nickel(II) fluoride (NiF2) in Cmmm, Cu-on-Ni substitution, 1 in 8 by r2SCAN => substitution energy E_sub 1.44 eV
ZrTe(10-11) (P-6m2)/Pd2Ge(11-21) (P-62m) stack by r2SCAN+rVV10 => ideal work of separation 2.61 J/m2, shortest interatomic distance across the interface 2.70 Å, ΔΦ (ZrTe relative to Pd2Ge) -1.76 eV
B4P3N in Imm2 by r2SCAN+rVV10 => a 6.090 Å, unit-cell parameter b 7.365 Å, c 5.235 Å, ρ_calc 2.124 g/cm³, average nearest-neighbor distance 1.638 Å, minimum first-shell coordination distance d_min of B 1.463 Å
silver orthophosphate (Ag3PO4) in I-42m by r2SCAN => V/N 14.3 Å³/atom [experiment: Ag3PO4 (P-43n): volume = 13.68 Å³/atom (diffraction)]
BaCu2O4 in C2/m by r2SCAN => G-modulus 26 GPa, elastic modulus (E) 68 GPa
CdBr2Cl3(013) in P-1 by r2SCAN+rVV10 (remark: may be polar) => surface formation energy 0.21 J/m2
ScHfNiIr in F-43m by r2SCAN => stiffness matrix element C11 210 GPa, stiffness matrix element C12 142 GPa, stiffness matrix element C44 70.7 GPa
rock-salt strontium telluride in Fm-3m, on the r2SCAN+rVV10 structure by evGW0 => computed min. direct gap 4.30 eV [experiment: smallest direct gap = 3.6 eV (optical spectroscopy)]
Nb2CoGe in P21/m by r2SCAN => Fermi-level DOS projected onto Nb 4d orbitals (per eV per Nb atom) 0.73, Fermi-level DOS projected onto Co 3d orbitals (per eV per Co atom) 0.83, Fermi-level DOS projected onto Ge 4s orbitals (per eV per Ge atom) 0.014, Fermi-level DOS projected onto Ge 4p orbitals (per eV per Ge atom) 0.15
Ti3TaN4 in I4/mmm by r2SCAN => G-modulus 194 GPa, elastic modulus (E) 482 GPa
Ta4SnC2As in P-6m2 by HSE06 => elastic stiffness constant C33 345.6 GPa, elastic stiffness constant C44 142.4 GPa, Poisson's ratio νH in the Hill approximation 0.272, longitudinal wave speed cL in a polycrystal 5.262 km/s, aggregate shear-wave velocity VS 2.947 km/s, Debye temperature from elastic constants 397.3 K
LaSc(BO3)2 in R-3 by r2SCAN => computed min. direct gap 5.32 eV